{"formula": "tetragonal Sr5Br8", "sg": "P4/n", "xc": "r2SCAN", "volume [Å³ per atom]": 35}
{"formula": "Cu2S", "sg": "Fm-3m", "xc": "r2SCAN+rVV10", "volume [Å³ per atom]": 14, "observed": "Cu2S (P43212): volume = 15.02 Å³/atom (diffraction)"}
{"formula": "hexagonal BaAu2", "sg": "P6/mmm", "xc": "r2SCAN", "volume [Å³ per atom]": 28, "observed": "volume = 27.44 Å³/atom (diffraction)"}
{"formula": "tetragonal barium oxide", "sg": "P4/nmm", "xc": "r2SCANh", "volume [Å³ per atom]": 20}